First-principles data

Crystal, Space group, Case, experiment, Method, Calculated band gap Eg [eV]
rock-salt CaSe, Fm-3m, at 1 GPa, CaSe (Fm-3m) at ambient pressure: band gap 3.85 eV, PBEsol+D3, 1.99
TaW4IrB2, "I4/mcm, No. 140", -, -, DFT-PBE, 0.00
Li2BeB, "R3m, No. 160", -, -, DFT-r2SCAN, 0.00
NaAg2PO4, "I-42m, No. 121", -, -, DD-r2SCANH with spin-orbit coupling, 4.05
AgCN, "R3m, No. 160", -, -, DFT-HSE06, 4.40
PbTe2, "I4/mcm, No. 140", -, -, DFT-HSE06, 0.00
W2O3SBr4, "Cm, No. 8", -, -, DFT-HSE06, 1.56
NaTl2AlF6, "Fm-3m, No. 225", -, -, DFT-HSE06, 5.63